chalcopyrite ZnGeP2 (I-42d): theory against experiment

Static dielectric constant
- calculated, DFT-LDA: 13.8
- calculated, B3LYP: 11.9
- calculated, HSE06 hybrid DFT: 11.4
- calculated, r2SCANh: 11.4
- calculated, GGA-PBEsol: 13.9
- calculated, r2SCAN+rVV10: 12.1
- calculated, PBE0: 11.1
- calculated, revPBE+D3: 13
- calculated, BLYP: 15.4
- calculated, revPBE: 14.1
- calculated, r2SCAN+D4: 12.1
- calculated, r2SCAN meta-GGA: 12.2
- calculated, GGA-PBE: 14.1
- calculated, r2SCAN+D3: 12
- expt.: 11.48 (chalcopyrite)

Thermal expansion at 300 K
- calculated, a learned potential, quasi-harmonic to first order, on a structure that the potential relaxed and DFT didn't: 5.5 10⁻⁶/K
- calculated, r2SCAN meta-GGA: 6.4 10⁻⁶/K
- calculated, r2SCAN, quasi-harmonic to first order: 6.4 10⁻⁶/K
- calculated, PET-OMAD-S (machine-learned potential): 4.681 10⁻⁶/K
- calculated, GGA-PBEsol: 5.316 10⁻⁶/K
- expt.: 5 10⁻⁶/K (tetragonal, single crystal, along c)
- expt.: 7.8 10⁻⁶/K (tetragonal, single crystal, along a)

Direct gap
- calculated, GGA-PBEsol: 1.25 eV
- calculated, r2SCAN meta-GGA: 1.63 eV
- calculated, mBJ: 2.09 eV
- calculated, evGW0 from r2SCAN: 2.17 eV
- calculated, HSE06 hybrid DFT: 2.04 eV
- calculated, PBE0: 2.71 eV
- calculated, vdW-DF2: 0.45 eV
- calculated, GW (G0W0@r2SCAN): 2.00 eV
- calculated, DFT-LDA: 1.20 eV
- calculated, GGA-PBE: 1.18 eV
- calculated, HSE06+D3: 1.97 eV
- calculated, HISS+SOC: 2.31 eV
- calculated, evGW@r2SCAN: 2.09 eV
- calculated, HSE06@PBE: 2.03 eV
- expt.: 2.34 eV (smallest direct gap, chalcopyrite, 298 K, at Gamma)

Volume
- calculated, GGA-PBE: 20.5 Å³/atom
- calculated, PBE0: 20.07 Å³/atom
- calculated, HSE06 hybrid DFT: 20.11 Å³/atom
- calculated, PBE+U: 20.5 Å³/atom
- calculated, r2SCAN+rVV10: 19.71 Å³/atom
- calculated, GGA-PBEsol: 19.69 Å³/atom
- calculated, PBEsol+D3(BJ): 19.61 Å³/atom
- calculated, DFT-LDA: 19.18 Å³/atom
- calculated, r2SCAN meta-GGA: 19.9 Å³/atom
- calculated, revPBE+D3(BJ): 19.43 Å³/atom
- calculated, PET-OMAD-S+D3(BJ) (machine-learned potential): 19.14 Å³/atom
- calculated, optB86b-vdW+U: 20.1 Å³/atom
- calculated, RPBE: 21.08 Å³/atom
- calculated, WC: 19.78 Å³/atom
- expt.: 20.05 Å³/atom (diffraction)

Debye temperature
- calculated, revPBE+D3(BJ): 432.8 K
- calculated, r2SCAN meta-GGA: 443.4 K
- calculated, PET-OMat-S (machine-learned potential): 424.1 K
- calculated, HSE06 hybrid DFT: 437.5 K
- calculated, r2SCAN, from the elastic constants: 439 K
- calculated, optB88-vdW: 392 K
- calculated, GGA-PBEsol: 426.7 K
- calculated, PET-OMAD-S (machine-learned potential): 409 K
- calculated, CHGNet 0.3.0 (machine-learned potential): 184.3 K
- calculated, DFT-LDA: 441.6 K
- calculated, HSE12s: 441.5 K
- calculated, GGA-PBE: 418.8 K
- calculated, MACE-MPA-0 (machine-learned potential): 351.1 K
- expt.: 428 K (chalcopyrite, calorimetric, 0 K value, low-temperature specific heat)
- expt.: 420 K (chalcopyrite)

Entropy at 300 K
- calculated, PET-OMAD-S (machine-learned potential): 107.9 J/(K mol ZnGeP2)
- calculated, GGA-PBEsol: 107.6 J/(K mol ZnGeP2)
- expt.: 121.4 J/(mol K) (standard entropy)

Lattice thermal conductivity at 300 K
- calculated, Boltzmann equation in the hybrid HSE06: 40.7 W/(m K)
- calculated, Boltzmann equation in r2SCAN+rVV10: 43.54 W/(m K)
- calculated, Boltzmann equation in PET-MAD, on a structure that the potential relaxed and DFT didn't, by the Boltzmann equation in a learned potential: 39.69 W/(m K)
- calculated, GGA-PBEsol: 39.9 W/(m K)
- calculated, Slack's formula on r2SCAN's elastic constants: 15.5 W/(m K)
- calculated, Boltzmann equation in PBEsol: 40.63 W/(m K)
- calculated, Boltzmann equation in the hybrid HSE06+D3, by the Boltzmann equation in HSE06: 48.74 W/(m K)
- calculated, Boltzmann equation in r2SCAN: 41.47 W/(m K)
- calculated, Boltzmann equation in the hybrid HSE06, by the Boltzmann equation in HSE06: 40.76 W/(m K)
- calculated, r2SCAN meta-GGA: 42 W/(m K)
- calculated, PET-OMAD-S (machine-learned potential): 40.66 W/(m K)
- expt.: 36 W/(m K) (thermal conductivity, chalcopyrite, single crystal)

Lattice constant a
- calculated, BLYP: 5.601 Å
- calculated, r2SCAN meta-GGA: 5.447 Å
- calculated, PBE0: 5.47 Å
- calculated, revTPSS: 5.455 Å
- calculated, HSE06 hybrid DFT: 5.474 Å
- calculated, rev-vdW-DF2: 5.472 Å
- calculated, RPBE: 5.554 Å
- calculated, LAK: 5.525 Å
- calculated, GGA-PBEsol: 5.426 Å
- calculated, r2SCAN-L: 5.457 Å
- calculated, GGA-PBE: 5.5 Å
- calculated, DFT-LDA: 5.375 Å
- calculated, optB86b-vdW: 5.466 Å
- calculated, HSEsol: 5.424 Å
- expt.: 5.465 Å (chalcopyrite, 298 K)
- expt.: 5.467 Å (chalcopyrite)
- expt.: 5.463 Å (chalcopyrite, 298 K)

Lattice constant c
- calculated, rVV10: 10.9 Å
- calculated, BLYP: 11.05 Å
- calculated, GGA-PBE: 10.84 Å
- calculated, GGA-PBEsol: 10.71 Å
- calculated, r2SCAN+D4: 10.69 Å
- calculated, AM05: 10.72 Å
- calculated, r2SCAN meta-GGA: 10.73 Å
- calculated, DFT-LDA: 10.63 Å
- calculated, HSE06 hybrid DFT: 10.74 Å
- calculated, PBE0: 10.72 Å
- calculated, HSE06+D3: 10.61 Å
- calculated, r2SCANh: 10.71 Å
- calculated, r2SCAN0: 10.67 Å
- calculated, HSEsol: 10.65 Å
- expt.: 10.76 Å (chalcopyrite)
- expt.: 10.708 Å (chalcopyrite, single crystal)
- expt.: 10.75 Å (CuFeS2 type)